Computed values

With HSE06 hybrid DFT, we obtain for MgNbN2 in R-3m a calculated energy gap of 0.00 eV. With r2SCAN+rVV10, we obtain for BiSb3O4Br4 in #38 a calculated energy gap of 1.89 eV. Calculations on Li2BaNpF8 in #5 with HSE06 hybrid DFT yield a calculated energy gap of 4.04 eV. With B3PW91, we obtain for h-boron nitride (+2.4% uniaxial strain parallel to [1-100]) a calculated energy gap of 5.69 eV. Experiment gives unstrained BN (hexagonal, P63/mmc) a band gap of 6.4 eV (approximate). Calculations on MoMn2B4 in #71 with r2SCAN meta-GGA yield a calculated energy gap of 0.00 eV. Calculations on NiTa8C4S8 in #166 with r2SCAN meta-GGA yield a calculated energy gap of 0.00 eV. With HSE06 hybrid DFT, we obtain for YNbO4 (yttrium orthoniobate) in #13 (+2.4% uniaxial strain parallel to [100]) a calculated energy gap of 5.02 eV. In experiments on unstrained YNbO4 (C2/c), the optical gap is 4.1 eV (absorbance spectrum). Calculations on In5P8S5 in #5 with HSE06 hybrid DFT yield a calculated energy gap of 1.14 eV. With HSE06 hybrid DFT, we obtain for ScGa7N8 in Cm a calculated energy gap of 3.38 eV. Calculations on C19H14Cl2O2 in P-1 with HSE06 hybrid DFT yield a calculated energy gap of 4.45 eV. With HSE06 hybrid DFT, we obtain for K2SbCl5 in #14 a calculated energy gap of 4.22 eV. Calculations on MoVSeTe3 in P3m1 with SOGGA yield a calculated energy gap of 0.00 eV. With HSE06 hybrid DFT, we obtain for Fr2CdS2 in #72 a calculated energy gap of 2.89 eV. With r2SCAN meta-GGA, we obtain for Ga2TeSe2 in #1 (biaxially strained by +2.4% in the (001) plane, cell otherwise fixed) a calculated energy gap of 1.48 eV. Calculations on LaBi2O4F in #123 with r2SCAN meta-GGA yield a calculated energy gap of 1.49 eV. Calculations on A15 trimolybdenum silicide ((001) biaxial strain, ε = +3%) with HSE06 hybrid DFT yield a calculated energy gap of 0.00 eV. Experimentally, unstrained Mo3Si (Pm-3n) has a band gap of 0 eV (a metal, no gap). With HSE06 hybrid DFT, we obtain for C18H32Cl2N12O4Zn in #2 a calculated energy gap of 5.52 eV. Calculations on KLiFe2Cl8 in #12 with HSE06 hybrid DFT yield a calculated energy gap of 3.54 eV. With WC, we obtain for Mg2AlSi2 in Immm a calculated energy gap of 0.00 eV. With HSE06 hybrid DFT, we obtain for MnScCr2Se6 in #146 a calculated energy gap of 0.00 eV. With r2SCAN+D3(BJ)-ATM, we obtain for ScRuZn5 in #123 ((001) biaxial strain, ε = -1.2%) a calculated energy gap of 0.00 eV. Calculations on ordered In0.75Ga0.25As in #115 with HSE06 hybrid DFT yield a calculated energy gap of 0.47 eV. When In0.75Ga0.25As (alloy, F-43m) is measured, the band gap is 0.57 eV (13 K, photoluminescence). Calculations on Nb3B2 in #127 with LAK yield a calculated energy gap of 0.00 eV. In the lab, it shows a band gap of 0 eV (metallic, no gap). With HSE06 hybrid DFT, we obtain for LiSrP3O9 in #2 a calculated energy gap of 7.64 eV.